{"formula": "monoclinic ThSe₂Br₂", "sg": "C2/m, No. 12", "xc": "r2SCAN+rVV10 shifted to the HSE06 gap", "589 nm refractive index for polarization 53° off the c-axis": 2.20, "refractive index n_b at 589 nm": 2.28, "refractive index at 589 nm for light polarized at 32° to a": 2.50}
{"formula": "tetragonal Mn₂Pr₂O₃Se₂", "sg": "I4/mmm, No. 139", "xc": "DFT (r2SCAN)", "bulk/shear modulus ratio": 1.90, "longitudinal wave speed c_L [km/s]": 4.82, "transverse sound velocity [km/s]": 2.68, "average sound velocity [km/s]": 2.98, "θ_Debye [K]": 340, "minimum phonon thermal conductivity [W/(m·K)]": 0.83}
{"formula": "hexagonal RuBaTe", "sg": "P-6m2, No. 187", "xc": "PET-OMat-S (machine-learned potential)", "atomic volume [Å3/atom]": 29.6}
{"formula": "monoclinic GaKSe₂", "sg": "C2/c, No. 15", "xc": "r2SCAN+rVV10", "first-neighbor distance r(Ga–Se) [Å]": 2.40, "first-neighbor distance r(K–Se) [Å]": 3.26}
{"formula": "monolayer MoSSe (S side down) on Rh(111)", "xc": "r2SCAN+rVV10", "W_ad (unrelaxed) [J m⁻²]": 1.664, "monolayer–substrate separation [Å]": 2.164, "work function Φ of the contact [eV]": 5.215, "change in vacuum level upon adsorption of the 2D material [eV]": -0.849}
{"formula": "orthorhombic Zn₇Pd₄La₃", "sg": "Immm, No. 71", "xc": "DFT (r2SCAN)", "bulk elastic modulus [GPa]": 89}
{"formula": "15R-silicon carbide", "xc": "Tersoff (force field)", "atomic volume [Å3/atom]": 10.4, "experiment": "SiC (P3m1): volume 10.34 Å³/atom (diffraction)"}
{"formula": "MgGeSe2", "sg": "P-3m1", "xc": "hybrid DFT (HSE06)", "calculated direct gap E_g^dir [eV]": 1.35, "calculated band gap with SOC [eV]": 1.33}
{"formula": "rhombohedral Bi₈Se₉", "sg": "R-3m, No. 166", "xc": "r2SCAN+rVV10", "remark": "may be too low, without LO-TO splitting", "phonon cut-off frequency ν_max [cm⁻¹]": 178}
{"formula": "orthorhombic Pt₂Pd₃Mn", "sg": "Cmmm, No. 65", "xc": "DFT (r2SCAN)", "C44 [GPa]": 83.1, "C55 [GPa]": 101, "C66 [GPa]": 99.2}
{"formula": "K2NaTcO4", "sg": "I-4", "xc": "r2SCAN shifted to the HSE06 gap", "calculated absorption threshold measured from the band-gap energy [eV]": 0.27, "E_onset (direct absorption, α = 10/μm) [eV]": 2.42, "direct absorption coefficient at 589 nm [per μm]": 0.00, "ideal solar cell efficiency for a 0.5 μm thick absorber with direct absorption only [%]": 11.5}
{"formula": "tetragonal Ga₂MgGeN₄", "sg": "I-42m, No. 121", "xc": "r2SCAN+SOC", "VB spin splitting [meV]": 0.00, "spin-orbit-induced spin splitting in the conduction band [meV]": 0.00}